AgBiP2S6 (P-1): calculated and measured properties

Band gap: calculated: mBJ, on the r²SCAN+rVV10 structure 1.58 eV; r²SCAN0, on the r²SCAN+rVV10 structure 2.77 eV; CAM-B3LYP, on the r²SCAN+rVV10 structure 4.54 eV; vdW-DF-cx 1.08 eV; DFT-PBEsol 1.06 eV; HSE06 with spin-orbit coupling, on the r²SCAN+rVV10 structure 1.56 eV; GW (G₀W₀@r²SCAN) 2.07 eV; PBEsol with ACBN0's U's, on the r²SCAN+rVV10 structure 1.42 eV; an optimally tuned hybrid with spin-orbit coupling, on the r²SCAN+rVV10 structure 1.81 eV; LAK 1.66 eV; r²SCAN with spin-orbit coupling, on the r²SCAN+rVV10 structure 1.05 eV; hybrid DFT (HSE06) 1.91 eV; DFT (LDA) 0.99 eV; vdW-DF2 1.10 eV | experiment: 1.7 eV (powder, 295 K, diffuse reflectance)
Volume: calculated: r²SCAN0 23.05 Å³/atom; DFT (LDA) 20.7 Å³/atom; rVV10 22.6 Å³/atom; LAK 23.84 Å³/atom; vdW-DF3-opt2 21.74 Å³/atom; DFT (r2SCAN) 23.07 Å³/atom; r²SCAN+D3 21.81 Å³/atom; HSE06+D3 20.72 Å³/atom; DFT-PBEsol 21.79 Å³/atom; rev-vdW-DF2 22 Å³/atom; SCAN 22.79 Å³/atom; vdW-DF-cx 21.45 Å³/atom; optB86b-vdW 21.9 Å³/atom; PBE+D3 21.32 Å³/atom | experiment: 21.67 Å³/atom (293 K, diffraction)